Computed values

1. Zr5GaSn3 (P63/mcm): PBEsol, at 300 K with vibrations PBEsol volume at room temperature including vibrational effects 20.98 Å³/atom [expt.: volume 21.21 Å³/atom (diffraction)]
2. YZrPd<sub>2</sub> (Fm-3m): PBE G 23 GPa, modulus of elasticity 64 GPa